Calculated properties

intermetallic Ti₂MnCo₃ (Cmmm) | r2SCAN | energy above hull: 6 meV/atom | cohesive energy: 4.86 eV/atom | states at Fermi level: 0.31 per eV per atom | unenhanced Sommerfeld coefficient: 4.32 mJ/(mol K²) | density: 7.08 g/cm³
cubic perovskite SrGeO₃ | r2SCAN | volume at 300 K: 11.17 Å³/atom | density at 300 K: 6.19 g/cm³ | static bulk modulus: 193 GPa | bulk modulus at 0 K: 185 GPa | bulk modulus at 300 K: 180 GPa | heat capacity at constant pressure at 300 K: 102.0 J/(mol K) [expt.: bulk modulus 194 GPa (powder X-ray diffraction in a diamond anvil cell); SrGeO3 (C2/c): volume 15.91 Å³/atom (293 K, diffraction); SrGeO3 (triclinic, P-1): density 4.47 g/cm³ (direct density measurement)]
intermetallic V₂CoGa (Immm) | r2SCAN | energy above hull: 67 meV/atom | cohesive energy: 4.46 eV/atom | states at Fermi level: 0.54 per eV per atom | unenhanced Sommerfeld coefficient: 5.04 mJ/(mol K²) | density: 7.50 g/cm³
HfVS₄ (hafnium vanadium sulfide) (C2/m), cell parameters taken from HfSnS₄ | PBEsol+DMFT | electronic heat capacity coefficient γ: 61.08 mJ/(mol K²)
CuInGa4Te8 (P-42m) | r2SCAN+rVV10 | vibrational entropy (50 K): 105 J/(mol K) | vibrational entropy (100 K): 252 J/(mol K) | vibrational entropy (200 K): 458 J/(mol K) | vibrational entropy (298 K): 591 J/(mol K) | vibrational entropy (600 K): 830 J/(mol K) | vibrational entropy (1000 K): 1007 J/(mol K)
Ni₂Si (nickel silicide) (Fm3̄m), cell parameters taken from Pd₂Si | PBEsol+DMFT | electronic heat capacity coefficient γ: 9.435 mJ/(mol K²)
Tl3Pu2VSe6 (C2/m) | r2SCAN+rVV10 | energy above hull: 28 meV/atom | cohesive energy: 4.14 eV/atom | states at Fermi level: 0.27 per eV per atom | unenhanced Sommerfeld coefficient: 7.8 mJ/(mol K²) | density: 8.20 g/cm³ | formation energy with spin-orbit coupling: -1.129 eV/atom
intermetallic Hf₃FeCo₈ (R3m) | r2SCAN | energy above hull: 47 meV/atom | cohesive energy: 5.35 eV/atom | states at Fermi level: 0.65 per eV per atom | unenhanced Sommerfeld coefficient: 18.4 mJ/(mol K²) | density: 11.19 g/cm³ | formation energy with spin-orbit coupling: -0.223 eV/atom
intermetallic LaScAg₂Sn₂ (P3m1) | r2SCAN | energy above hull: 6 meV/atom | cohesive energy: 3.97 eV/atom | states at Fermi level: 0.18 per eV per atom | unenhanced Sommerfeld coefficient: 2.58 mJ/(mol K²) | density: 7.30 g/cm³ | formation energy with spin-orbit coupling: -0.607 eV/atom
intermetallic ZrVSn (P4/nmm) | PBEsol+DMFT | electronic heat capacity coefficient γ: 5.004 mJ/(mol K²)
Zr2TiAs2 (P4/mbm) | r2SCAN | energy above hull: 109 meV/atom | cohesive energy: 5.44 eV/atom | states at Fermi level: 0.36 per eV per atom | unenhanced Sommerfeld coefficient: 4.25 mJ/(mol K²) | density: 6.88 g/cm³
Co1 Se1 Te1 (P2₁3) | r2SCAN | energy above hull: 22 meV/atom | cohesive energy: 3.40 eV/atom | states at Fermi level: 0.31 per eV per atom | unenhanced Sommerfeld coefficient: 2.19 mJ/(mol K²) | density: 7.62 g/cm³ | formation energy with spin-orbit coupling: -0.225 eV/atom
CaCuO₂ (calcium copper oxide) (P4/mmm) | PBEsol+DMFT | electronic heat capacity coefficient γ: 3.668 mJ/(mol K²)
SrCu₃O₃ (strontium copper oxide) (Cmmm) | PET-OMat, harmonic, at constant volume, on a structure that the potential relaxed and DFT didn't | harmonic heat capacity at 298 K by a learned potential: 152.6 J/(mol K)
intermetallic Sr₃Ag₇Zn₂ (R3̄m) | r2SCAN | energy above hull: 44 meV/atom | cohesive energy: 2.58 eV/atom | states at Fermi level: 0.54 per eV per atom | unenhanced Sommerfeld coefficient: 15.2 mJ/(mol K²) | density: 7.19 g/cm³
La1 N1 Rh2 Si2 (I4/mmm) | PBEsol+DMFT | electronic heat capacity coefficient γ: 4.950 mJ/(mol K²)
chalcopyrite AgGaSe₂ | r2SCAN+rVV10 | isochoric heat capacity (50 K): 40.8 J/(mol K) | isochoric heat capacity (100 K): 70.0 J/(mol K) | isochoric heat capacity (200 K): 90.0 J/(mol K) | isochoric heat capacity (298 K): 95.2 J/(mol K) | isochoric heat capacity (600 K): 98.4 J/(mol K) | isochoric heat capacity (1000 K): 99.2 J/(mol K)
Ca₂IrPt₃Ge₄ (calcium iridium platinum germanide) (P4̄m2) | r2SCAN | energy above hull: 9 meV/atom | cohesive energy: 5.20 eV/atom | states at Fermi level: 0.31 per eV per atom | unenhanced Sommerfeld coefficient: 7.3 mJ/(mol K²) | density: 10.39 g/cm³ | formation energy with spin-orbit coupling: -0.798 eV/atom
Ti₂InN MAX phase, uniaxial strain ε = -2.4% along [11̄00] | PBEsol+DMFT | electronic heat capacity coefficient γ: 6.276 mJ/(mol K²)
TiTa₂V₃N₆ (titanium tantalum vanadium nitride) (P3m1), cell parameters taken from TiTa₂Nb₃N₆ | PBEsol+DMFT | electronic heat capacity coefficient γ: 13.10 mJ/(mol K²)
rock-salt YP (Fm-3m) | r2SCAN | isochoric heat capacity (50 K): 9.0 J/(mol K) | isochoric heat capacity (100 K): 26.0 J/(mol K) | isochoric heat capacity (200 K): 41.2 J/(mol K) | isochoric heat capacity (298 K): 45.6 J/(mol K) | isochoric heat capacity (600 K): 48.8 J/(mol K) | isochoric heat capacity (1000 K): 49.4 J/(mol K)
W2Co2Ni3 (Cmmm) | PBEsol+DMFT | electronic heat capacity coefficient γ: 55.153 mJ/(mol K²)
intermetallic Zr₃Al₅ (I4/mmm) | r2SCAN | energy above hull: 89 meV/atom | cohesive energy: 4.88 eV/atom | states at Fermi level: 0.42 per eV per atom | unenhanced Sommerfeld coefficient: 8.00 mJ/(mol K²) | density: 4.65 g/cm³
Ca1 Ge2 Ni1 O6 (C2/c) | r2SCAN+U | isochoric heat capacity (50 K): 23 J/(mol K) | isochoric heat capacity (100 K): 75 J/(mol K) | isochoric heat capacity (200 K): 147 J/(mol K) | isochoric heat capacity (298 K): 185 J/(mol K) | isochoric heat capacity (600 K): 228 J/(mol K) | isochoric heat capacity (1000 K): 241 J/(mol K)
Sr4Tl3Pb (I4/mmm) | r2SCAN | energy above hull: 12 meV/atom | cohesive energy: 2.59 eV/atom | states at Fermi level: 0.46 per eV per atom | unenhanced Sommerfeld coefficient: 8.64 mJ/(mol K²) | density: 7.15 g/cm³ | formation energy with spin-orbit coupling: -0.612 eV/atom
Zr2CoAu (Amm2) | r2SCAN | energy above hull: 66 meV/atom | cohesive energy: 5.27 eV/atom | states at Fermi level: 0.40 per eV per atom | unenhanced Sommerfeld coefficient: 3.76 mJ/(mol K²) | density: 9.80 g/cm³ | formation energy with spin-orbit coupling: -0.426 eV/atom
Hf3NiCu2Al3 (P-62m) | r2SCAN | energy above hull: 0.0 meV/atom | cohesive energy: 5.25 eV/atom | states at Fermi level: 0.39 per eV per atom | unenhanced Sommerfeld coefficient: 8.19 mJ/(mol K²) | density: 9.36 g/cm³ | formation energy with spin-orbit coupling: -0.545 eV/atom
Ni₂AuSi (nickel gold silicide) (P4/mmm) | PBEsol+DMFT | electronic heat capacity coefficient γ: 8.068 mJ/(mol K²)
Rb3Tl3Bi2 (Cmcm) | r2SCAN, harmonic, at constant volume | harmonic heat capacity at 298 K by r2SCAN: 198.4 J/(mol K)
intermetallic Nb₁₄IrPt (Cmmm) | r2SCAN | energy above hull: 43 meV/atom | cohesive energy: 6.63 eV/atom | states at Fermi level: 0.83 per eV per atom | unenhanced Sommerfeld coefficient: 31.2 mJ/(mol K²) | density: 10.02 g/cm³ | formation energy with spin-orbit coupling: -0.209 eV/atom
TaRu3 (I4/mmm) | r2SCAN | vibrational entropy (50 K): 11.2 J/(mol K) | vibrational entropy (100 K): 45.2 J/(mol K) | vibrational entropy (200 K): 100.8 J/(mol K) | vibrational entropy (298 K): 138.0 J/(mol K) | vibrational entropy (600 K): 206.0 J/(mol K) | vibrational entropy (1000 K): 256.8 J/(mol K)
intermetallic Y₃Sc₄ (C2/m) | r2SCAN | energy above hull: 104 meV/atom | cohesive energy: 3.96 eV/atom | states at Fermi level: 1.07 per eV per atom | unenhanced Sommerfeld coefficient: 17.64 mJ/(mol K²) | density: 3.69 g/cm³